{"formula": "SrAlF5 (strontium aluminum fluoride)", "sg": "P21/c, no. 14", "xc": "r2SCAN", "volume [Å³ per atom]": 12.6, "measured": "volume 12.76 Å³/atom (295 K, diffraction)"}
{"formula": "Ag2 Bi2 Np1 S6", "sg": "C2/m, no. 12", "xc": "r2SCAN+rVV10", "hole mass (at 4° from [10−1]) [m_e]": 0.27, "hole mass (along b) [m_e]": 0.80, "hole mass (at 9° from [101]) [m_e]": 2.6}
{"formula": "Ce1 Cs4 S8 Y3", "sg": "R-3m, no. 166", "xc": "r2SCAN+rVV10", "nearest neighbours (Y–S) [Å]": 2.77, "nearest neighbours (Ce–S) [Å]": 2.85, "nearest neighbours (Cs–S) [Å]": 3.43}
{"formula": "S1 Se1 Zn2", "sg": "R3m, no. 160", "case": "positive charge carriers (holes)", "xc": "HSE06 + spin-orbit coupling", "Seebeck coefficient at 300 K (doping 1e+18 per cm³) [μV/K]": 424, "Seebeck coefficient at 300 K (doping 1e+19 per cm³) [μV/K]": 236, "Seebeck coefficient at 300 K (doping 1e+20 per cm³) [μV/K]": 104, "Seebeck coefficient at 300 K (doping 1e+21 per cm³) [μV/K]": 42}
{"formula": "Y2AsTe", "sg": "R-3m", "xc": "PET-OMat-S (machine-learned potential)", "formation energy [eV per atom]": -1.53}
{"formula": "Ga2 O1 Y6", "sg": "P21/c, no. 14", "xc": "r2SCAN", "states at the Fermi level per eV per atom of its element (Y 4d)": 0.52, "states at the Fermi level per eV per atom of its element (Ga 4s)": 0.008, "states at the Fermi level per eV per atom of its element (Ga 4p)": 0.15, "states at the Fermi level per eV per atom of its element (O 2p)": 0.035}
{"formula": "melt-quenched amorphous Ni0.48B0.29P0.23", "xc": "r2SCAN", "remark": "a learned potential made the glass", "harmonic heat capacity (100 K) [J/(g K)]": 0.245, "harmonic heat capacity (150 K) [J/(g K)]": 0.358, "harmonic heat capacity (200 K) [J/(g K)]": 0.435, "harmonic heat capacity (250 K) [J/(g K)]": 0.487, "harmonic heat capacity (300 K) [J/(g K)]": 0.523, "harmonic heat capacity (400 K) [J/(g K)]": 0.569}
{"formula": "C4H14Cl4HgN2", "sg": "P21/c", "xc": "r2SCAN+rVV10", "highest phonon frequency [cm-1]": 3349, "highest longitudinal phonon frequency at gamma [cm-1]": 3349, "mean phonon frequency [cm-1]": 1177, "Debye temperature of the mean phonon frequency [K]": 2258, "widest phonon gap [cm-1]": 1357, "zero point energy [meV/atom]": 218.9}
{"formula": "Cs2LiAmAt6", "sg": "Fm-3m", "xc": "r2SCAN+rVV10", "field gradient Vzz (Cs) [×10²¹ V/m²]": 0.102, "field gradient's asymmetry (Cs)": 0.07, "quadrupole coupling size (Cs) [MHz]": 0.0085, "highest NQR line (Cs) [MHz]": 0.0018, "field gradient Vzz (Li) [×10²¹ V/m²]": 0.00, "field gradient Vzz (At) [×10²¹ V/m²]": 34.3}
{"formula": "ZnNiSb2", "sg": "P-3m1", "xc": "AM05", "density of states within about 0.2 eV of the Fermi level [states/eV per atom]": 0.397, "mean Fermi velocity [10⁵ m/s]": 6.253}
{"formula": "cubic BaSnO3(100)/cubic Ge(100)", "xc": "r2SCAN+rVV10", "shortest distance across [Å]": 1.98, "interface dipole [eV]": -0.932}
{"formula": "Cs1 F1 H2 Sr1", "sg": "P4/mmm, no. 123", "case": "at 0.5 gigapascals", "xc": "HSE06", "lowest optical phonon at the zone centre (negative if imaginary) [cm⁻¹]": 44.65}
{"formula": "O6 Ta3 Ti1", "sg": "R-3, no. 148", "case": "at T = 600 K", "xc": "r2SCAN+U", "median free path (heat carriers) [nm]": 52, "median speed (heat carriers) [km/s]": 3.1, "median lifetime (heat carriers) [ps]": 15}
{"formula": "ScNi2Si", "sg": "P63/mmc", "xc": "r2SCAN", "volume [Å³ per atom]": 13.6}
{"formula": "Ge1 Ra2", "sg": "Pnma, no. 62", "xc": "r2SCAN", "field gradient Vzz (Ge) [×10²¹ V/m²]": 1.10, "field gradient's asymmetry (Ge)": 0.27, "quadrupole coupling size (Ge) [MHz]": 5.20, "highest NQR line (Ge) [MHz]": 0.862}
{"formula": "Br6 K4 V1", "sg": "R-3c, no. 167", "xc": "r2SCAN+U+rVV10", "electron density of states mass [m_e]": 12, "effective density of conduction states at 300 K [per cm³]": 9.9e+20, "distance to the next conduction band of its spin [eV]": 0.00, "hole density of states mass [m_e]": 25, "effective density of valence states at 300 K [per cm³]": 3.2e+21, "distance to the next valence band of its spin [eV]": 0.00}
{"formula": "Au2 Ca1 Se4 Sn1", "sg": "I222, no. 23", "xc": "r2SCAN and r2SCAN+rVV10", "refractive indices for light polarised (along a)": 2.904, "refractive indices for light polarised (along b)": 2.466, "refractive indices for light polarised (along c)": 2.669}
{"formula": "B2 Ca2 Rh5 Sn1", "sg": "P4/mbm, no. 127", "xc": "r2SCAN", "volume [Å³ per atom]": 14.5}
{"formula": "Ni2In-type magnesium silicide", "xc": "r2SCAN", "formation energy [eV per atom]": 0.18, "measured": "Mg2Si (Fm-3m): formation enthalpy -67 kJ/mol, or -0.23 eV/atom"}
{"formula": "Ba2 F8 W1", "sg": "C2/m, no. 12", "xc": "r2SCAN+U", "calculated least direct gap [eV]": 2.33, "calculated band gap with spin-orbit coupling [eV]": 2.24}
{"formula": "Ag1 Sc1 Sr1 Te3", "sg": "Cmcm, no. 63", "xc": "r2SCAN+rVV10", "volume [Å³ per atom]": 28.8}
{"formula": "Ag1 Pd1 Sb2 Sr1", "sg": "P4/nmm, no. 129", "xc": "r2SCAN", "shear modulus [GPa]": 21.6, "Young's modulus [GPa]": 58.7, "Poisson ratio": 0.36, "density [g/cm³]": 7.35, "hydrostatic bulk modulus [GPa]": 69.5, "universal anisotropy index": 0.06}
{"formula": "Cd1 Mg3 Se4", "sg": "P-43m, no. 215", "xc": "r2SCAN+rVV10", "energy above hull [meV/atom]": 19, "cohesive energy [eV/atom]": 3.47, "density [g/cm³]": 3.91}
{"formula": "LaIr2Si2", "sg": "I4/mmm", "xc": "r2SCAN", "mean linear thermal expansion at 300 K [ppm/K]": 7.5, "mean linear thermal expansion from 300 to 1000 K [ppm/K]": 7.9, "fully quasi harmonic thermal expansion at 300 K [ppm/K]": 7.9, "electrons part of thermal expansion [ppm/K]": -0.1, "mean Gruneisen parameter at 300 K": 1.53, "thermal pressure at 300 K [MPa/K]": 3.3}
{"formula": "Ag1 Bi1 Br6 Na2", "sg": "R3, no. 146", "xc": "r2SCAN+rVV10", "energy above hull [meV/atom]": 15, "cohesive energy [eV/atom]": 2.81, "density [g/cm³]": 4.69, "formation energy with spin-orbit coupling [eV/atom]": -1.083}
{"formula": "rock-salt tin monophosphide", "xc": "r2SCAN+rVV10", "shear modulus [GPa]": 50, "Young's modulus [GPa]": 126}
{"formula": "As2 Au1 Hg1 Na1 Sr1", "sg": "P3m1, no. 156", "xc": "r2SCAN+rVV10", "volume [Å³ per atom]": 23.1}
{"formula": "N6 Nb4 V1", "sg": "P-6c2, no. 188", "case": "double counting: following, bands: r2scan, kelvin: 600", "xc": "r2SCAN+DMFT at 600 K, paramagnetic", "paramagnet's gap by DMFT [eV]": 0.0, "paramagnet's largest lasting local moment along one axis by DMFT [μB]": 1.18, "largest instantaneous local moment along one axis by DMFT [μB]": 1.99}
{"formula": "Ni1 P1 Sr2", "sg": "R3m, no. 160", "xc": "r2SCAN+rVV10", "unscreened plasma energy of free electrons [eV]": 3.28, "least unscreened plasma energy over polarisations [eV]": 0.90, "lowest plasmon [eV]": 11.10, "plasmonic quality −ε1/ε2 at 633 nm": 0.17, "sunlight absorbed by an opaque piece [%]": 51, "daylight through a 10 nm film [%]": 50}
{"formula": "wurtzite aluminum nitride", "sg": "P63mc, no. 186", "case": "calcium–oxygen defect pair (Ca_Al–O_N)", "xc": "r2SCAN", "binding energy (positive if they attract) (Ca_Al(0) + O_N(+1) → Ca_Al–O_N(+1)) [eV]": 0.92, "binding energy (positive if they attract) (Ca_Al(-1) + O_N(+1) → Ca_Al–O_N(0)) [eV]": 1.45}
{"formula": "Na2MgThS4", "sg": "P2/m", "xc": "r2SCAN", "quadrupole coupling size (Th) [MHz]": 1083, "highest NQR line (Th) [MHz]": 290}
{"formula": "La1 Si1 Y1", "sg": "I4/mmm, no. 139", "xc": "r2SCAN", "bulk modulus [GPa]": 58}